Calculated properties

We ran r²SCAN+rVV10 on C19H15NO2 (P-1, no. 2) and found that its ΔHf is -0.10 eV per atom.

We ran r²SCAN on Ga1 Os1 Th1 Y1 (Amm2, no. 38) and found that its real part of the dielectric constant at a wavelength of 633 nm is -0.58 and its ε″(633 nm) is 21.

We ran r²SCAN+rVV10 on As2 Mn1 Se4 (C2/m, no. 12) and found that its B/G is 2.24, its longitudinal wave speed cL is 3.00 km/s, its transverse sound velocity is 1.59 km/s, its average sound velocity is 1.77 km/s, its characteristic Debye temperature Θ is 184 K and its amorphous limit of the lattice thermal conductivity is 0.42 W/m·K.

When Ba1 O6 Si1 Te1 (P312, no. 149) is calculated with r²SCAN, the shear modulus is 56.3 GPa, the tensile modulus is 145 GPa, the Poisson's ratio ν is 0.29, the D_calc is 5.14 g/cm^3, the bulk modulus of elasticity is 110 GPa and the universal anisotropic index is 1.4.

We ran r²SCAN+rVV10 on the (001) facet of Ga3 Se1 Te2 (Cmcm, no. 63) and found that its γ_surf is 0.12 J/m2.

When Cr1 Cs1 O8 S2 (C2/m, no. 12) is calculated with r²SCAN+U (remark: the magnetic order is undecided), the μ0M is 0.19 T. Experimentally, Cr1 Cs1 O8 S2 (P-3) has a saturation moment per atom of 0.25 μB (powder, 1.8 K, magnetisation against field).

We ran r²SCAN on Ge1 Ni1 Ti1 (Pnma, no. 62) and found that its 450 nm reflectance is 50 %, its 550 nm reflectance is 54 %, its 633 nm reflectance is 54 % and its 650 nm reflectance is 55 %.

When Ga3 Y1 (Pm-3m, no. 221) is calculated with SCAN, the density of states within about 0.2 eV of the Fermi energy is 0.392 states/eV per atom and the mean magnitude of the group velocity on the Fermi surface is 7.958 10⁵ m/s.

When the (310) facet of Co1 Re3 (Pm-3n, no. 223) (non-spin-polarized) is calculated with GGA-PBEsol, the E_vac − EF is 4.81 eV.

We ran RPBE on hemimorphite (Zn4Si2O7(OH)2·H2O) and found that its volume is 12.4 Å^3/atom. Measurements on it find a volume of 11.48 Å³/atom (diffraction).

When N on Se's site in TlDySe2 (R-3m) (in the growth that favours it most) is calculated with r²SCAN+rVV10 with HSE06 band edges, the defect formation energy at mid-gap is 0.77 eV.

We ran PET-MAD-S 1.6 (machine-learned potential) on Ba2 Br1 Cl1 F2 (P4mm, no. 99) and found that its ΔHf is -3.59 eV per atom.

When Ba2ScAlSe5 (Cmc21) is calculated with HSE, the high-frequency dielectric constant is 5.60, the refractive index is 2.37, the birefringence magnitude is 0.098, the reflectivity below the band gap is 0.165 and the optical polarizability is 36.3 Å³ per formula unit.

When La1 Sc5 (Cm, no. 8) is calculated with r²SCAN, the mean Bader effective charge QB of La is -0.40 e.

When Ba2 Ca1 Cd1 Cu2 O6 (P4/mmm, no. 123) is calculated with r²SCAN shifted to the HSE06 gap, the calculated absorption onset relative to the band gap is 0.55 eV, the direct absorption onset at α = 10 μm⁻¹ is 2.30 eV, the direct optical absorption coefficient α at λ = 589 nm is 1.8 per μm and the ideal solar cell efficiency for a 0.5 μm thick absorber with direct absorption only is 15.4 %.

We ran r²SCAN on Sr2MgAu3Ge4 (P-4m2) and found that its Sr 4d projected DOS at the Fermi level (states/eV per Sr atom) is 0.24, its Au 5d projected DOS at the Fermi level (states/eV per Au atom) is 0.12, its Ge 4s projected DOS at the Fermi level (states/eV per Ge atom) is 0.051 and its Ge 4p projected DOS at the Fermi level (states/eV per Ge atom) is 0.49.

When Sb substituting for Se (site 3 of 3) in ordered SiS0.5Se1.5 (Cm, no. 8) (site fraction 1/18) is calculated with HSE06+D3, the lattice constant a is 12.02 Å, the unit-cell parameter b is 5.795 Å, the unit-cell parameter c is 5.757 Å, the doped-site bond distance d_avg, averaged over the 2 nearest neighbours is 2.564 Å and the change in cell volume per atom is 0.657 %.

When Bi1 Sb3 Se2 Y6 (C2/m, no. 12) is calculated with r²SCAN+rVV10, the interband part of Im ε(ω) at a photon energy of 3 eV is 9.5 and the interband part of Im ε(ω) at a photon energy of 5 eV is 9.5.

When CaZnHf2O6 (Imm2) is calculated with MACE-MPA-0 (machine-learned potential), the lowest ω_opt(Γ) (< 0 if imaginary) is -82.56 1/cm.

We ran TM on ε-tantalum nitride (P-62m, no. 189) (-0.8% isotropic strain within the (0001) plane) and found that its density of states within about 0.2 eV of the Fermi energy is 0.092 states/eV per atom, its elastic strain energy is 3.346 meV atom⁻¹ and its average of the two in-plane principal stresses (tension taken as positive) is -5.679 GPa.

We ran r²SCAN on Cd2 F9 Fr3 K1 (P-3m1, no. 164) and found that its DOS at EF with SOC is 0.28 per eV per atom.

When Ba3 O6 Ti2 (I4/mmm, no. 139) is calculated with r²SCAN+U, the real part of the dielectric constant at a wavelength of 633 nm is 4.0 and the ε″(633 nm) is 2.3.

When Ba7 Nb3 O15 (P1, no. 1) is calculated with r²SCAN, the density-of-states mass of conduction electrons is 5.5 m0, the effective DOS Nc (T = 300 K) is 3.2e+20 cm^-3, the energy separation to the next conduction band of the same spin is 0.02 eV, the separation between Ec↑ and Ec↓ is 3.07 eV, the hole eff. mass is 14 m0 and the hole DOS effective mass is 8.4 m0.

When As2 Pt1 Si3 (P1, no. 1) is calculated with HSE06 + SOC, the σ/τ (undoped, 600 K) is 0.0036 ×10¹⁸ per Ω m s and the σ/τ (undoped, 900 K) is 0.094 ×10¹⁸ per Ω m s.